DFT results

orthorhombic LaY5Au6 [Cmmm] | r2SCAN meta-GGA | resistivity–mean free path product along the worst axis: 16.1 ×10⁻¹⁶ Ω m²
BaAgAuS2 [Cmme] | DFT (PBEsol) | softest optical mode frequency at q = 0 (negative if unstable): 38.13 cm^-1
orthorhombic Sc2MgNb [Cmmm] | r2SCAN meta-GGA | modulus of rigidity (G): 27.1 GPa | E-modulus: 71.4 GPa | Poisson's coefficient ν: 0.32 | volumetric mass density: 3.92 g/cc | bulk modulus: 64.7 GPa | universal anisotropy factor AU: 3.8
monoclinic Er2Te4O11 [C2/c] | r2SCAN meta-GGA (remark: 4f levels left out) | energy above the hull (EAH): 0.0 meV/atom | volumetric mass density: 6.99 g/cc | DFT+SOC formation energy: -2.002 eV/atom
orthorhombic Ba2ZnBi2 [Ibam] | HSE06 with spin–orbit coupling | Seebeck coefficient Sc of the undoped material at 300 K: 48 μV K⁻¹ | Seebeck coefficient Sc of the undoped material at 600 K: 61 μV K⁻¹ | Seebeck coefficient Sc of the undoped material at 900 K: 62 μV K⁻¹
monoclinic KDy2CuO4 [P2/m] | r2SCAN+U | modulus of rigidity (G): 46 GPa | E-modulus: 118 GPa
rhombohedral Cd4ZnSe5 [R3m] | r2SCAN+rVV10 and r2SCAN | effective e33 along the optimum direction: 0.21 C/m² | largest longitudinal piezoelectric charge coefficient: 4.6 pC/N | maximum shear piezoelectric coefficient d: 8.2 pC/N | absolute hydrostatic piezoelectric constant dh: 0.5 pC/N | highest longitudinal piezoelectric coefficient g: 50.9 mV m/N | maximum k_t²: 0.6 %
monoclinic MgGe2I6 [C2/m] | rVV10 | softest optical mode frequency at q = 0 (negative if unstable): 36.08 cm^-1
V8Os [I4/mmm] | r2SCAN meta-GGA | optical reflectivity R at 450 nm: 53 % | optical reflectivity R at 550 nm: 57 % | optical reflectivity R at 633 nm: 56 % | optical reflectivity R at 650 nm: 56 %
cubic Ag (110)/orthorhombic Al2TiO5 (010) interface | r2SCAN+rVV10 | d_min (film–substrate): 2.26 angstrom | interfacial dipole shift: -0.519 eV
monoclinic Li2Sc2B2TeO10 [P2_1/c] | r2SCAN meta-GGA | volumetric mass density: 3.92 g/cc | energy relative to the most stable decomposition products: 39 meV/atom | E_coh: 5.79 eV/atom
trigonal Sr3Mn2Cu2Sb4 [P-3m1] | r2SCAN+rVV10 | Vzz at the Mn nucleus: -0.92 ×10²¹ V/m² | EFG asymmetry (Mn): 0.00 | magnitude of the Mn quadrupole coupling constant: 7.34 MHz | highest nuclear quadrupole resonance frequency of manganese: 2.20 MHz | Vzz at the Cu nucleus: 7.96 ×10²¹ V/m² | EFG asymmetry (Cu): 0.00
C10H16Cl2Si2 [P21/c] | r2SCAN+rVV10 | Vzz at the Si nucleus: 8.11 ×10²¹ V/m² | EFG asymmetry (Si): 0.21 | Vzz at the Cl nucleus: 17.4 ×10²¹ V/m² | EFG asymmetry (Cl): 0.02 | magnitude of the Cl quadrupole coupling constant: 34.4 MHz | highest nuclear quadrupole resonance frequency of chlorine: 17.2 MHz
rhombohedral KCu4As2 [R-3m] | r2SCAN meta-GGA | unscreened Drude plasma frequency ħω_p: 4.00 eV | minimum unscreened plasma energy over polarizations: 0.39 eV | energy of the lowest-lying plasmon: 1.48 eV | above-plasmon transparency window width: 0.00 eV | total solar absorptance of an opaque surface: 55 % | T_vis of a 10 nm film: 38 %
rhombohedral Ga4Y3N7 [R3m] | DFT (PBEsol) | cell volume per atom: 14.0 Å^3/atom
orthorhombic CaNiIn2 (100) [Cmcm], CaNiIn2-terminated, with CaNiIn2 beneath | r2SCAN meta-GGA | directionally averaged tensile surface stress: 0.8 N/m
SrPuRuO6 [P-31c] | r2SCAN meta-GGA | energy above the hull (EAH): 70 meV/atom | E_coh: 5.52 eV/atom | volumetric mass density: 6.48 g/cc | DFT+SOC formation energy: -2.406 eV/atom
glassy Hf0.62Zr0.38O0.858N0.761 | r2SCAN+rVV10 (remark: a learned potential made the glass) | optical relative permittivity ε_opt: 6.23 | ε(0): 27.2
monoclinic HfO2, defect pair of a H interstitial and a N interstitial | HSE06 hybrid DFT (remark: the host may rearrange around H_i–N_i(-4); H_i–N_i(-4) may not be converged; H_i–N_i can rearrange into a lower defect; shallow levels aren't counted) | lowest stable q: -4 e
monoclinic NiMn2Se4 [C2/m] | r2SCAN meta-GGA (remark: metallic, and in good metals electrons carry most of the heat) | bulk/shear modulus ratio: 2.16 | longitudinal speed of sound: 4.20 km s⁻¹ | transverse wave speed cT: 2.25 km s⁻¹ | mean sound velocity vm: 2.51 km s⁻¹ | TD: 280 K | κL,min: 0.68 W/mK
orthorhombic TaIr [Pnma] | DFT (PBEsol) | cell volume per atom: 15.9 Å^3/atom [measured: TaIr (Pmma): volume = 15.47 Å³/atom (diffraction)]
orthorhombic GaYB6N8 [Pmm2], at 1 GPa | rev-vdW-DF2 | DOS near EF (about ±0.4 eV): 0.113 states/eV per atom
Ir2InB [Cmcm] | DFT (PBEsol) | cell volume per atom: 13.6 Å^3/atom
orthorhombic Mg3V2O8 [Cmce], -0.5% biaxial strain in the (001) plane | PET-MAD-S 1.6+D3(BJ) (machine-learned potential) | energy difference ΔE with respect to the unstrained lattice: 0.409 meV/atom | average in-plane normal stress (+ tensile, − compressive): -1.193 GPa
tetragonal Hg2CdZnS4 [I-42m], Li substitutional on Cd | HSE06 hybrid DFT | (+1/-1) level relative to the valence band maximum: 0.39 eV | (+1/-1) level's depth below the conduction band minimum: 0.98 eV
IrSi/6H-SiC (000-1) | r2SCAN meta-GGA | specific interfacial energy: 1.57 J/m2
film of cubic AlP (110) on cubic GaAs (110) | r2SCAN+rVV10 | VBM of AlP relative to GaAs: -1.15 eV
orthorhombic NbNiAs2 [Pnma] | r2SCAN meta-GGA | electron-phonon resistivity at 300 K: 49.0 μΩ-cm
hexagonal ScTaN2 (10-10) [P6_3/mmc] | r2SCAN meta-GGA | r2SCAN-calculated oxygen adsorption energy ΔE_O: -2.864 eV
orthorhombic HCl [Pnma], at 3 GPa | DFT-LDA | cell volume per atom: 13.1 Å^3/atom [measured: HCl (Cmc21) at ambient pressure: volume = 19.77 Å³/atom (diffraction)]
tetragonal Sc2RuNi [P4/mmm] | DFT (PBEsol) | cell volume per atom: 15.6 Å^3/atom
rhombohedral SrLa2ZrO6 [R3] | r2SCAN meta-GGA | strontium phonon band centre: 155 cm^-1 | lanthanum phonon band centre: 131 cm^-1 | zirconium phonon band centre: 224 cm^-1 | oxygen phonon band centre: 360 cm^-1